First-principles data

| Compound | Symmetry | Case | experimental value | Theory | Result |
|---|---|---|---|---|---|
| UTiO4 | C2/c | - | - | r2SCAN | density ρ 7.97 g cm⁻³; cohesive energy 7.07 eV per atom |
| IrCuAl | P3m1 | - | - | r2SCAN | average volume per atom 13.5 A^3/atom |
| K3Au3Sb2 | R-3m | - | - | r2SCAN+rVV10 | computed smallest direct gap 1.12 eV |
| zinc blende AgCl | - | ε_[110] = +1%, uniaxial | unstrained AgCl (Fm-3m): smallest direct gap = 5.1 eV (roughly, at an unstated temperature, from the absorption edge) | HSE06@PBE | computed E_g (direct) 2.722 eV |
| HfSSe | P3m1 | freestanding sheet, 2L | - | LDA | cleavage energy 0.21 J m-2 |
| Hf2V4H11 | R3 | - | - | r2SCAN | enthalpy of formation -0.28 eV per atom |
| Pb2TiTcO6 | C2/m | - | - | HSE06 | site magnetic moment (max.) 1.67 Bohr magnetons; μ_0M_s 0.00 T; magnetic energy difference ΔE = E_other − E_FM (lowest-energy other order) -64 meV per magnetic atom |
| MgGa2Ge2O8 | P2_1/c | - | - | r2SCAN | highest hole effective mass in any crystal direction 7.09 mₑ; energy separation to the next band at the valence band maximum 0.21 eV; closest approach in energy of the next band to the lowest conduction band in the vicinity of the CBM 2.48 eV; smallest energy separation to the next band among states near the valence band maximum 0.00 eV; energy of the lowest opposite-spin conduction state above the conduction band minimum 0.00 eV; absolute VBM offset between spin channels 0.00 eV |
| BaLaMn2O6 | P4/mmm | - | - | r2SCAN | bulk modulus B 183 GPa |
| Ca2IrN2 | I4/mmm | - | - | r2SCAN | enthalpy of formation -0.81 eV per atom |
| BaBeSi(10-13) surface | P6_3/mmc | - | - | r2SCAN+rVV10 | surface energy per unit area 0.97 J m-2 |
| CaCu5 | P6/mmm | at the lattice parameters of SrCu5 | - | PBEsol | frequency of the lowest Γ-point optical mode (negative values denote imaginary frequencies) 98.89 cm⁻¹ |